Calculated properties

PBEsol gives FeCuB2 (space group Imm2) a transverse elastic wave velocity in the polycrystal of 2.964 km s⁻¹ and a Debye characteristic temperature from elastic data of 480.7 K. HSE06 with spin–orbit coupling predicts that the GaN/In0.3125Al0.1875Ga0.5N heterojunction, coherently strained to (0001)-oriented In0.25Ga0.75N has a ΔE_c (In0.3125Al0.1875Ga0.5N relative to GaN) of -0.457 eV, a calculated bandgap of GaN of 2.83 eV and a calculated bandgap of In0.3125Al0.1875Ga0.5N of 2.34 eV. PBEsol gives a neutral Sn-on-Ge antisite defect (site 1 of 2) in ordered Y4Ge2.5Sn0.5 (space group I-4) (28-atom cell) a mean density of states in a window of roughly ±0.4 eV centred on E_F of 0.448 states/eV per atom. BEEF-vdW gives Hg4Cd3Se2Te5 (space group R3m) (remark: without LO-TO splitting) a maximum zone-center phonon frequency (no LO-TO splitting) of 165 cm^-1. HSE06 gives SnV2O7 (space group Pa-3) an ω_max(Γ) in HSE06 without LO-TO splitting of 1082 cm^-1, a HSE06 integrated intensity of the strongest infrared band of 8013 km/mol per formula unit, a HSE06 total integrated infrared absorption intensity per unit volume of 81.03 km/mol per Å³, a relative contribution of the most intense peak to the total infrared intensity at the HSE06 level of 59 % and a position of the strongest IR peak (HSE06) of 903 cm^-1. r2SCAN+D3(BJ) gives Ba2MgCaSe4 (space group P2/m) a wavenumber of the lowest-lying optical phonon at the Brillouin zone centre (negative if imaginary) of 56.31 cm^-1, an orientationally averaged electronic relative permittivity ε_r,∞ of 5.354 and a zero-frequency electronic refractive index (directional average) of 2.314. PET-OMat-S (machine-learned potential) gives Sr4Ni8GaSiGe2 (space group Pm) a transverse elastic wave velocity in the polycrystal of 2.110 km s⁻¹ and a Debye characteristic temperature from elastic data of 262.4 K. r²SCAN gives the (40-1) surface of LaNi2In2 (space group C2/m) (no spin) a surface formation energy of 0.96 J/m2. LAK predicts that ScCuSn (space group P63mc) (remark: doubtful: it includes the strain energy of another functional's geometry) has a ΔE_f of -0.47 eV/atom. r2SCAN+rVV10 with HSE06 band edges predicts that GaAs(110) deposited on ScAlO3(100) has a ΔE_v (GaAs relative to ScAlO3) of 3.44 eV and a ΔE_c (GaAs relative to ScAlO3) of -1.79 eV. HSE06+D3(BJ) gives WMoAs2Br2 (space group P3m1) a calculated E_gap of 1.07 eV. r²SCAN predicts that Mg4PdSn3 (space group P4/mmm) has an unscreened free-carrier plasma energy ħω_p of 7.90 eV, a minimum unscreened ħω_p over polarizations of 5.38 eV, a lowest volume plasmon energy E_p of 12.80 eV, a LSPR quality factor −ε′/ε″ (λ = 633 nm) of 2.2, a fraction of incident sunlight absorbed by an opaque specimen of 18 % and a daylight transmission at 10 nm thickness of 27 %. LDA predicts that a H substitutional on O (4-fold site) in zinc orthovanadate (space group Cmce) (1 in 16) (remark: doubtful: it includes the strain energy of another functional's geometry) has an energy of substitution of 4.88 eV. r2SCAN shifted to the HSE06 gap gives Na2CaUS4 (space group I-4m2) a calculated onset–gap separation (E_onset − E_gap) of 0.26 eV, a photon energy hν at the 10 per micron onset of direct absorption of 2.80 eV, a direct optical absorption coefficient α at λ = 589 nm of 0.00 per μm and a η_max of an ideal 0.5 μm thick solar cell (direct transitions only) of 7.1 %. r2SCAN+rVV10 predicts that La3CuSiSe7 (space group P63) (at 600 K) has a κ_L along a of 0.97 W m⁻¹ K⁻¹, a lattice thermal conductivity along the b axis of 0.97 W m⁻¹ K⁻¹ and a lattice thermal conductivity along the c axis of 1.1 W m⁻¹ K⁻¹. r2SCAN+rVV10 predicts that BiScS2 (space group P1) (at 300 K) has a κ-weighted median phonon group velocity for transport along the most conductive direction of 2.0 km s⁻¹ and a median relaxation time τ of the heat carriers in the direction of maximum thermal conductivity of 2.8 ps. HSE06 gives Zn2MnBr6 (space group Ibam) a largest magnitude of the magnetisation integrated over one Mn-centred atomic sphere of 4.45 μ_B. r²SCAN gives Zr2MnB2 (space group P4/mbm) a largest spin magnetic moment in an atom-centered sphere of 3.09 μ_B and an E(best non-AM order) − E(best AM order) of -111 meV per magnetic atom. r2SCAN+rVV10 predicts that Ir3Si(001) grown on YTaO4(001) has a closest atomic contact across the interface of 2.06 Å and an interface dipole (ID) of 0.170 eV. r2SCAN+rVV10 predicts that C9H9NO3 (space group P-1) has a convex hull distance ΔE_hull of 374 meV/atom, a cohesive energy of the solid of 4.85 eV/atom and a theoretical density of 1.47 g cm⁻³. r2SCAN+rVV10 gives Y2As (space group Cmcm) a mean Bader charge on yttrium atoms of 1.09 e and a mean Bader charge on arsenic atoms of -2.17 e. r2SCAN+rVV10 gives C9H11Cl3N2O5 (space group P-1) an average QTAIM atomic volume of C of 8.9 Å3, an average QTAIM atomic volume of H of 4.3 Å3, an average QTAIM atomic volume of O of 17.1 Å3, an average QTAIM atomic volume of N of 9.9 Å3 and an average QTAIM atomic volume of Cl of 27.4 Å3. r²SCAN predicts that the Pd6Te (01-12) surface (space group R-3m) (Pd termination above Pd, Pd and Te) has a surface formation energy of 1.17 J/m2. r2SCAN+rVV10 predicts that ordered Hf0.5Zr0.5S3 (space group Pm) (at 300 K) has a phonon thermal conductivity of 11 W m⁻¹ K⁻¹, a κ_L (isotopically pure) of 11 W m⁻¹ K⁻¹, a lattice thermal conductivity κ_L for 100 nm grains of 6.1 W m⁻¹ K⁻¹, a thermal diffusivity α (lattice only) of 6.4 mm²/s, a volumetric specific heat at constant volume of 1.77 MJ/(m³ K) and a heat-capacity-weighted anharmonic phonon linewidth as a percentage of frequency of 1.2. r²SCAN gives Y2GeO4(CO3) (space group P-1) a shear modulus of 55.6 GPa, a Young's modulus (Y) of 146 GPa, a Poisson's ratio of 0.31, a theoretical density of 4.74 g cm⁻³, a bulk modulus of 130 GPa and a universal anisotropy index A^U of 0.81. r²SCAN predicts that MgPdCuIn (space group F-43m) has a shear modulus of 36.9 GPa, a Young's modulus (Y) of 99.5 GPa, a Poisson's ratio of 0.35, a theoretical density of 7.93 g cm⁻³, a bulk modulus of 108 GPa and a universal anisotropy index A^U of 3.5. r²SCAN predicts that ZrNb2C3 (space group Immm) has a ΔE_f of -0.77 eV/atom. r²SCAN gives Mg3Ir4Sn (space group Pmmm) an unscreened free-carrier plasma energy ħω_p of 6.25 eV, a minimum unscreened ħω_p over polarizations of 5.94 eV, a lowest volume plasmon energy E_p of 18.80 eV, a LSPR quality factor −ε′/ε″ (λ = 633 nm) of 0.05, a fraction of incident sunlight absorbed by an opaque specimen of 38 % and a daylight transmission at 10 nm thickness of 27 %. r²SCAN gives ScSb (space group Pm-3m) (no spin) a ΔE_f of -0.67 eV/atom. In experiments on ScSb (Fm-3m), the formation enthalpy is -224 kJ/mol (298 K, direct synthesis calorimetry). r²SCAN gives Ti3SbN (space group Imma) a magnetic moment per atom of 0.00 μ_B/atom. r²SCAN gives NaCuAsO4 (space group P21/c) an electron DOS mass m_de of 9.9 mₑ, a CB effective density of states at 300 K of 7.8e+20 cm⁻³, an energy distance to the next-lowest conduction band with the same spin orientation of 0.00 eV, an effective hole mass of 38 mₑ, a valence band DOS mass of 20 mₑ and an effective density of states for holes at T = 300 K of 2.3e+21 cm⁻³. r²SCAN predicts that Hg2Sc6N3S2 (space group P-3m1) has a B_0 of 122 GPa.